Computed values

r2SCAN gives Sc$_{3}$AuC (space group Pm-3m) a total spin magnetic moment with spin-orbit coupling of 1.13 μB per formula unit.
r2SCAN gives Na3Sc2V3O12 (space group Ia-3d) an E above hull of 0.0 meV atom⁻¹, an E$_{coh}$ of 5.86 eV per atom and a density of 3.37 g/cm^3.
r2SCAN gives CaAl$_{3}$ (space group Pmmn) a resistivity × MFP, worst axis of 39.8 ×10⁻¹⁶ Ω m².
r2SCAN+U shifted to the HSE06 gap gives Co3Sb(PO4)4 (space group Pm) a computed energy difference ΔE (absorption onset minus band gap) of 0.01 eV, a lowest photon energy with direct absorption coefficient α$_{dir}$ ≥ 10 μm⁻¹ of 2.08 eV, a direct absorption coefficient at 589 nm of 11 per μm and an ideal solar cell efficiency for a 0.5 μm thick absorber with direct absorption only of 17.5 %.
r2SCAN+U predicts that CrSnMoO$_{6}$ (space group P4$_{2}$nm) (at 300 K) has an a-axis lattice thermal conductivity of 22 W/(m·K), a lattice thermal conductivity along the b axis of 22 W/(m·K) and a lattice part of the thermal conductivity along c of 25 W/(m·K).
r2SCAN predicts that In$_{5}$N$_{2}$PAs$_{2}$ (space group R3m) (+1.6% biaxial strain in the (0001) plane) has a volume of 23 Å³ per atom.
HSE06 predicts that BaHgAsH (space group P4/nmm) (remark: doubtful: it relaxed to a cell whose proportions differ from the given one's by over 8%) has a lowest optical phonon frequency at Γ (imaginary shown as negative) of -34.83 cm-1.
r2SCAN predicts that Ta$_{3}$Mn (space group Immm) has an average Bader volume of Ta of 16.6 Å³ and an average Bader volume of Mn of 14.8 Å³.
r2SCAN gives BaRuGa3 (space group Cm) an enthalpy of formation of -0.5 eV per atom.
LDA predicts that hexagonal Ge$_{2}$Bi$_{2}$Te$_{5}$ (space group P-3m1) has an enthalpy of formation of -0.1 eV per atom. Measurements on it find a formation enthalpy of -210 kJ/mol (powder, 298 K, EMF of concentration cells).
r2SCAN predicts that Ni$_{4}$RhAl$_{5}$ (space group P4/mmm) has a computed VBM–CBM gap of 0.0 eV.
r2SCAN+rVV10 predicts that Cr$_{3}$OsO$_{6}$F$_{2}$ (space group P2$_{1}$2$_{1}$2) has a maximum local moment m$_{max}$ of 2.33 Bohr magnetons, a saturation magnetization of 0.57 T and a magnetic energy difference ΔE = E$_{other}$ − E$_{FM}$ (lowest-energy other order) of -126 meV per magnetic atom.
HSE06 gives the (10-11) surface of CdI2-type GeI$_{2}$ (I-terminated, with Ge beneath, from the bulk band edges) a conduction band minimum below the vacuum level of 3.7 eV.
r2SCAN gives Pb in contact with AlGaN$_{2}$(0001) an interfacial energy of 1.41 J m⁻².
r2SCAN gives a dilute Ca solute in Y3Mg7Ru (space group P63/mmc) (remark: it replaces Mg; with a chemical potential of -0.08 eV for the replaced atom) an enthalpy of solution from the pure element of -0.29 eV.
r2SCAN predicts that Gd$_{3}$AlO$_{6}$ (space group Cmc2$_{1}$) has a mean on-site force constant Φ$_{ii}$ of Gd of 232 N/m, a mean on-site force constant Φ$_{ii}$ of Al of 433 N/m and a mean on-site force constant Φ$_{ii}$ of O of 190 N/m.
r2SCAN gives the (20-1) surface of YSc2 (space group C2/m) (ending in Y over 2 Sc) a change in distance of the outermost Y atoms from the slab midplane on relaxation of 0.05 Å.
r2SCAN predicts that the (100) surface of WRu$_{4}$Al$_{3}$ (space group I4/mmm) (4.2 Å film) (remark: doubtful) has a near-Fermi-level density of states (DOS, window half-width ≈ 0.2 eV) of 1.075 states/eV per atom.
HSE06 gives BaSrCdAs$_{2}$ (space group Cmc2$_{1}$) a computed VBM–CBM gap of 1.2 eV.
r2SCAN + spin-orbit coupling gives holes in Mg$_{3}$(BO$_{3}$)F$_{3}$ (space group P6$_{3}$/m) (remark: The holes are so heavy that they may hop rather than move in bands, which the calculation assumes) a Seebeck coefficient at 900 K and a carrier concentration of 1e+18 cm⁻³ of 959 uV/K, a Seebeck coefficient at 900 K and a carrier concentration of 1e+19 cm⁻³ of 761 uV/K, a Seebeck coefficient at 900 K and a carrier concentration of 1e+20 cm⁻³ of 562 uV/K and a Seebeck coefficient at 900 K and a carrier concentration of 1e+21 cm⁻³ of 364 uV/K.
r2SCAN predicts that BiTa2O6F (space group Imma) has a computed min. direct gap (incl. SOC) of 2.37 eV.
r2SCAN gives Zr3Pd (space group Pm-3n) a g(E$_{F}$) of 1.29 per eV per atom.
HSE06 predicts that Rb$_{2}$BaOsO$_{6}$ (space group R-3) has a computed E$_{g}$^dir of 2.23 eV, a computed SOC-corrected band gap of 2.18 eV and a computed min. direct gap (incl. SOC) of 2.19 eV.
r2SCAN predicts that BaCd (space group Pm-3m) has an elastic constant C$_{11}$ of 34.7 GPa, an elastic constant C$_{12}$ of 15.7 GPa and an elastic constant C$_{44}$ of 17.1 GPa.
r2SCAN with HSE06 band edges predicts that a Sc vacancy in ScAlCO (space group P6$_{3}$mc) (in the growth that favours it most) (remark: further charges may be stable) has a defect formation energy at mid-gap of 4.75 eV.
PBEsol gives Pd$_{3}$InSnBi (space group R3) (on the lattice of Au3InSnBi) a lowest optical phonon frequency at Γ (imaginary shown as negative) of 45.88 cm-1.
PET-OMat-S (machine-learned potential) gives V$_{2}$TiZr$_{2}$N$_{5}$ (space group R3m) (+1.5% uniaxial strain along [0001]) a volume of 10 Å³ per atom.
r2SCAN+rVV10 gives Ta3TeBr7 (space group Cm) a distance between the nearest tantalum and bromine atoms of 2.55 Å and a distance between the nearest tantalum and tellurium atoms of 2.70 Å.
PET-OMat-S (machine-learned potential) predicts that LaCr$_{12}$ (space group I4/mmm) has a C$_{44}$ of 51.25 GPa, a VRH Poisson's ratio of 0.384, a polycrystalline longitudinal elastic wave velocity v$_{l}$ of 5.416 km s⁻¹, a polycrystalline transverse sound velocity of 2.349 km s⁻¹ and a θ$_{D}$ from the mean sound velocity of 332.5 K.
r2SCAN gives RuPdIn2 (space group P4/mmm) a L* (CIELAB colour) of 73, an a* coordinate in CIELAB color space of 1, a colour coordinate b* of 2 and a C* of 2.
r2SCAN+U gives Fe$_{17}$Ti$_{7}$O$_{32}$ (space group P1) a volume of 11 Å³ per atom.
HSE06 gives W$_{2}$B$_{3}$ (space group Imm2) an enthalpy of formation of -0.3 eV per atom.